Compound; Symmetry; Case; Functional; Remark; Result; experiment
Lu3ScC2F4; #8; -; PBEsol; doubtful; "mean high-frequency relative permittivity 6.537; n_∞ (orientational average) 2.557"; -
CsAgPbF6; #149; -; PBEsol; doubtful; "mean high-frequency relative permittivity 2.379; n_∞ (orientational average) 1.542"; -
MgZnCdSe3; #4; -; HLE16; -; "mean high-frequency relative permittivity 4.523; n_∞ (orientational average) 2.127"; -
NaH3N3C3O3Cl; #160; (0001)-plane biaxial strain: -2.25%; AM05; -; "mean high-frequency relative permittivity 2.365; n_∞ (orientational average) 1.538; birefringence (n_e − n_o) -0.250"; -
Mg2ZnCd3O6; #1; -; r2SCAN+D4; doubtful; "mean high-frequency relative permittivity 4.316; n_∞ (orientational average) 2.078"; -
ScOBr; P4/nmm; -; LDA; -; "mean high-frequency relative permittivity 4.747; n_∞ (orientational average) 2.179; birefringence (n_e − n_o) -0.335"; -
Ag3AuC4N4S4; Pm; -; PBEsol; -; "mean high-frequency relative permittivity 4.384; n_∞ (orientational average) 2.094"; -
Rb2MgGeTe4; I-42m; +0.8% biaxial strain in the (100) plane; PBEsol; doubtful; "mean high-frequency relative permittivity 6.965; n_∞ (orientational average) 2.639"; -
ordered Mg0.25Cd0.75Se0.75Te0.25; #38; -; PBEsol; doubtful; "mean high-frequency relative permittivity 7.541; n_∞ (orientational average) 2.746"; -
AuInTeSe; #1; -; PBEsol; doubtful; "mean high-frequency relative permittivity 12.94; n_∞ (orientational average) 3.598"; -
KMg2BO3Br2; #155; -; r2SCAN; -; "mean high-frequency relative permittivity 2.299; n_∞ (orientational average) 1.516; birefringence (n_e − n_o) 0.003"; -
RbCa4P2As; #123; -; PBEsol; doubtful; "mean high-frequency relative permittivity 6.065; n_∞ (orientational average) 2.463"; -
CaPbCdO2ICl; Cm; -; PBEsol; -; "mean high-frequency relative permittivity 4.929; n_∞ (orientational average) 2.220"; -
CuGaC4P4; P-43m; -; LDA; -; "mean high-frequency relative permittivity 3.769; n_∞ (orientational average) 1.941; birefringence (n_e − n_o) 0.000"; -
Ba2AlInO5; #42; -; r2SCAN+D3(BJ); -; "mean high-frequency relative permittivity 3.931; n_∞ (orientational average) 1.983"; -
NaSrAs; #216; -; PBEsol; doubtful; "mean high-frequency relative permittivity 6.540; n_∞ (orientational average) 2.557"; -
delafossite CuAlO2; #166; -; r2SCAN; -; "mean high-frequency relative permittivity 5.251; n_∞ (orientational average) 2.292; birefringence (n_e − n_o) -0.358"; electronic permittivity = 5.1 (single crystal, in the basal plane, fit to refractive-index dispersion from interference fringes)
wolframite-type ScNbO4; P2/c; +1% uniaxial strain along [001]; AK13; -; "mean high-frequency relative permittivity 5.035; n_∞ (orientational average) 2.244"; -
AgCaCoH6; #216; -; PBEsol; -; "mean high-frequency relative permittivity 6.252; n_∞ (orientational average) 2.500; birefringence (n_e − n_o) 0.000"; -
CaZn5S4Se2; #156; -; r2SCAN; -; "mean high-frequency relative permittivity 5.399; n_∞ (orientational average) 2.324"; -
BiSbV2O8; #3; -; PBEsol; -; "mean high-frequency relative permittivity 4.821; n_∞ (orientational average) 2.196"; -
LiNbRhTl; #216; -; PBEsol; doubtful; "mean high-frequency relative permittivity 27.35; n_∞ (orientational average) 5.230"; -
MgGa2Se3Te; P1; -; PBEsol; -; "mean high-frequency relative permittivity 7.494; n_∞ (orientational average) 2.737"; -
ordered Cd0.25Mg0.75Se0.25Te0.75; #160; under 2 GPa; PBEsol; doubtful; "mean high-frequency relative permittivity 6.106; n_∞ (orientational average) 2.471"; -
Li2SiSe3; #9; -; r2SCAN+D3(BJ)-ATM; -; "mean high-frequency relative permittivity 4.688; n_∞ (orientational average) 2.165"; -
Ba4Tl3InAs4; Cm; -; PBEsol; doubtful; "mean high-frequency relative permittivity 14.07; n_∞ (orientational average) 3.751"; -
Mg2SnO4; #55; -; r2SCAN+D3(BJ); -; "mean high-frequency relative permittivity 3.322; n_∞ (orientational average) 1.823"; -
MgCdZn2Te4; Cm; -; PBEsol; doubtful; "mean high-frequency relative permittivity 8.047; n_∞ (orientational average) 2.837"; -
CuAlS2; #84; -; r2SCAN+D4; -; "mean high-frequency relative permittivity 4.412; n_∞ (orientational average) 2.100; birefringence (n_e − n_o) 0.105"; CuAlS2 (chalcopyrite, I-42d): refractive index = 2.4
Na2LaBiSeS3; #6; -; r2SCAN; -; "mean high-frequency relative permittivity 6.158; n_∞ (orientational average) 2.482"; -
Fr3HBrCl; #12; -; r2SCAN+D3(BJ)-ATM; -; "mean high-frequency relative permittivity 2.643; n_∞ (orientational average) 1.626"; -
SnTaSbO6; #5; -; r2SCAN; -; "mean high-frequency relative permittivity 5.164; n_∞ (orientational average) 2.272"; -